Sc2C (P-3m1) by PBEsol -> elastic constant C44 -3.73 GPa
AlB2-type HfB2 by PET-OMAD-S (machine-learned potential) -> elastic constant C44 221.1 GPa, highest Γ-point phonon frequency of the simulation cell 764.0 cm⁻¹, ν (Hill average) 0.148, aggregate compressional wave velocity V_P 6.656 km s⁻¹, transverse elastic wave velocity in the polycrystal 4.279 km s⁻¹, Debye characteristic temperature from elastic data 654.6 K; vs expt.: Poisson's ratio 0.118, Debye temperature 499 K (calorimetric, low-temperature heat capacity)
TaHf2C3 (No. 164) by PET-OMat-S (machine-learned potential) -> elastic constant C44 203.6 GPa, ν (Hill average) 0.207, aggregate compressional wave velocity V_P 6.169 km s⁻¹, transverse elastic wave velocity in the polycrystal 3.748 km s⁻¹, Debye characteristic temperature from elastic data 538.0 K
TiHfCN (P4/mmm) by MACE-MPA-0 (machine-learned potential) -> elastic constant C44 163.8 GPa, ν (Hill average) 0.216, aggregate compressional wave velocity V_P 7.472 km s⁻¹, transverse elastic wave velocity in the polycrystal 4.495 km s⁻¹, Debye characteristic temperature from elastic data 665.1 K; vs expt.: TiHfCN (alloy, Fm-3m): Poisson's ratio 0.21 (sound velocity)
Mo3ZrN4 (No. 187) by SevenNet-0 (machine-learned potential) -> elastic constant C44 58.79 GPa, ν (Hill average) 0.415, aggregate compressional wave velocity V_P 6.599 km s⁻¹, transverse elastic wave velocity in the polycrystal 2.512 km s⁻¹, Debye characteristic temperature from elastic data 384.5 K
ordered Mg0.5Cd0.5Te (No. 156) by PET-OMAD-S (machine-learned potential) -> elastic constant C44 10.30 GPa, ν (Hill average) 0.355, aggregate compressional wave velocity V_P 3.329 km s⁻¹, transverse elastic wave velocity in the polycrystal 1.580 km s⁻¹, Debye characteristic temperature from elastic data 163.6 K
hcp Hf (P63/mmc), at 4.5 GPa by PET-OMAD-S (machine-learned potential) -> elastic constant C44 43.07 GPa, ν (Hill average) 0.310, aggregate compressional wave velocity V_P 3.502 km s⁻¹, transverse elastic wave velocity in the polycrystal 1.838 km s⁻¹, Debye characteristic temperature from elastic data 222.6 K; vs expt.: Hf (P63/mmc) at ambient pressure: Poisson's ratio 0.29 (298 K), longitudinal speed of sound 3.86 km/s (ultrasonic), Debye temperature 252 K (low-temperature value); Hf (hcp, P63/mmc) at ambient pressure: C44 55.7 GPa (298 K), transverse speed of sound 2000 m/s
YNi2Si2 (No. 139) by PET-OMAD-S (machine-learned potential) -> elastic constant C44 83.76 GPa, ν (Hill average) 0.288, aggregate compressional wave velocity V_P 6.180 km s⁻¹, transverse elastic wave velocity in the polycrystal 3.373 km s⁻¹, Debye characteristic temperature from elastic data 458.5 K
HfNiSi (F-43m) by PBEsol -> elastic constant C44 94.63 GPa, ν (Hill average) 0.262, aggregate compressional wave velocity V_P 5.596 km s⁻¹, transverse elastic wave velocity in the polycrystal 3.177 km s⁻¹, Debye characteristic temperature from elastic data 420.9 K
γ-CuTi-type TiAg by PBEsol -> elastic constant C44 66.46 GPa, ν (Hill average) 0.328, aggregate compressional wave velocity V_P 4.884 km s⁻¹, transverse elastic wave velocity in the polycrystal 2.471 km s⁻¹, Debye characteristic temperature from elastic data 323.4 K
TaMoN2 (No. 187) by PET-OMat-S (machine-learned potential) -> elastic constant C44 162.1 GPa, ν (Hill average) 0.278, aggregate compressional wave velocity V_P 7.069 km s⁻¹, transverse elastic wave velocity in the polycrystal 3.919 km s⁻¹, Debye characteristic temperature from elastic data 592.4 K
TaHfWC3 (I4mm) by PET-OMAD-S (machine-learned potential) -> elastic constant C44 86.86 GPa, ν (Hill average) 0.296, aggregate compressional wave velocity V_P 5.765 km s⁻¹, transverse elastic wave velocity in the polycrystal 3.104 km s⁻¹, Debye characteristic temperature from elastic data 462.9 K